First-principles data

Task: estimate the r²SCAN result for the (011) surface of V6CrMn in Amm2 (ending in 2 V over 2 V and VCr).
Answer: work function 4.06 eV

Q: What does r²SCAN give for Ba2CaMg intermetallic in P4/mmm, No. 123?
A: The electrons per atom (filled shells, Ba 5p) is 6.0 and the band centre from the Fermi level (filled shells, Ba 5p) is -14.40 eV.

Q: What does r²SCAN give for Cs2NpNb3O12 (cesium neptunium niobium oxide) in R-3m, No. 166?
A: The energy above hull is 21 meV/atom, the cohesive energy is 6.05 eV/atom, the density is 5.41 g/cm³ and the formation energy with spin-orbit coupling is -2.789 eV/atom.

Q: What does r²SCAN+rVV10 with HSE06 band edges give for H in an interstitial position in Sb4Se3S3 in Pmc21, No. 26 (in the growth that favours it most)?
A: The formation energy with Fermi level in mid gap is 0.77 eV.

Q: What does r²SCAN give for Zr incorporated on the La sublattice in Na2LaBiTe4 (sodium lanthanum bismuth telluride) in P2/m, No. 10 (1 in 4)?
A: The substitution energy is 2.49 eV.

Q: What does PBEsol+SOC give for GdPdIn intermetallic in P-62m, No. 189?
A: The density of states within about 0.2 eV of the Fermi level is 0.736 states/eV per atom, the largest spin moment on one atom is 6.768 μB and the largest orbital moment on one atom, in size is 0.066 μB.

Q: What does r²SCAN give for Co2WAl intermetallic in P4/mmm, No. 123?
A: The largest spin moment within a sphere is 1.17 μB.

Task: estimate the Boltzmann equation in r²SCAN+rVV10 result for Lu2O2Se in P-3m1 (temperature: 300).
Answer: mean lattice thermal conductivity in r2SCAN with dispersion forces at 300 K 16.1 W/(m K), lattice thermal conductivity in its worst direction at 300 K by the Boltzmann equation in r2SCAN 11.41 W/(m K), ratio of the best direction's lattice thermal conductivity to the worst's at 300 K by the Boltzmann equation in r2SCAN 1.61, mean width of the phonons, as a share of their frequency, at 300 K by the Boltzmann equation in r2SCAN 0.91 % and share of the lattice thermal conductivity that is tunnelling between modes at 300 K by the Boltzmann equation in r2SCAN 0.58 %

Q: What does r²SCAN give for Hf4CoSi in P4/mcc?
A: The sizes of spin moments (with spin-orbit coupling, Co) is 0.19 μB.

Q: What does r²SCAN+U give for Ni(BF4)F(110) in C2/c, No. 15?
A: The surface energy is 0.29 J/m².

Task: estimate the r²SCAN+rVV10 result for KTlO (potassium thallium oxide) in C2/m, No. 12.
Answer: volume 22.7 Å³ per atom
In experiments on KTlO (C2/m), the volume is 23.41 Å³/atom (diffraction).

Q: What does r²SCAN give for KIn3Cr2O8(OH)6 in R-3m, No. 166?
A: The mean phonon frequency (K) is 110 cm-1, the mean phonon frequency (In) is 165 cm-1, the mean phonon frequency (Cr) is 447 cm-1, the mean phonon frequency (O) is 427 cm-1 and the mean phonon frequency (H) is 1653 cm-1.